DFT results

- LiC [Immm], +0.8% (001) biaxial strain: DFT (PBEsol) bulk modulus B0 42 GPa; vs observed: unstrained LiC (Immm): bulk modulus 39 GPa (powder, synchrotron XRD in a diamond anvil cell)
- SnTl2Te2 [P-3m1]: r2SCAN+rVV10 bulk modulus B0 26 GPa
- Y2InN3 [P-3m1]: DFT (PBE) bulk modulus B0 157 GPa
- galena (PbS) [Fm-3m]: PET-OMAD-S (machine-learned potential) bulk modulus B0 53 GPa; vs observed: bulk modulus 62.8 GPa (rocksalt (B1))
- Al2CuAg [P2/m]: DFT (PBEsol) bulk modulus B0 112 GPa
- brucite (MgH2O2), uniaxial [11-20] strain of +1%: PBE+D3(BJ) bulk modulus B0 56 GPa; vs observed: MgH2O2 (brucite (CdI2-type, trigonal), P-3m1): bulk modulus 39.6 GPa (300 K, synchrotron powder X-ray diffraction under pressure)
- LaNiIn4 [Cmcm]: DFT (r2SCAN) bulk modulus B0 72 GPa
- wurtzite InN [P63mc]: GFN1-xTB (tight binding) bulk modulus B0 77 GPa; vs observed: bulk modulus 140 GPa (wurtzite, X-ray)
- InTlSr2 [Fm-3m], ISPIN = 1: DFT (r2SCAN) bulk modulus B0 30 GPa
- Al2GaN3 [I4/mmm], -0.75% (100) biaxial strain: DFT (PBEsol) bulk modulus B0 267 GPa
- Hg3CdS4 [Cm]: PET-OMAD-S (machine-learned potential) bulk modulus B0 59 GPa
- AlWB MAB phase: DFT (r2SCAN) bulk modulus B0 245 GPa
- CdMgSSe [R3m]: DFT (PBEsol) bulk modulus B0 54 GPa
- Nb2Ta [I4/mmm], in the TaMo2 lattice: DFT (PBEsol) bulk modulus B0 264 GPa
- AlScYN3 [P3m1], -2% (0001) biaxial strain: DFT (PBEsol) bulk modulus B0 229 GPa
- Al3Rh [Pm-3m]: DFT (r2SCAN) bulk modulus B0 153 GPa
- MnCs2Cl6 [Fm-3m]: r2SCAN+U+rVV10 bulk modulus B0 16 GPa
- Be8K5Rb3O12 [R3]: r2SCAN+rVV10 bulk modulus B0 62 GPa
- rock-salt NbC: DFT (PBEsol) bulk modulus B0 322 GPa; vs observed: bulk modulus 311 GPa (NaCl type)
- Cd2Ni [P4/mmm]: DFT (r2SCAN) bulk modulus B0 86 GPa
- ZnMgSe2 [P3m1]: DFT (LDA) bulk modulus B0 60 GPa
- ZrIr3B [Pm-3m]: DFT (r2SCAN) bulk modulus B0 274 GPa
- Ag8Ge [I4/mmm]: r2SCAN+rVV10 bulk modulus B0 109 GPa
- V3BaS6Cl2 [P321]: r2SCAN+rVV10 bulk modulus B0 29 GPa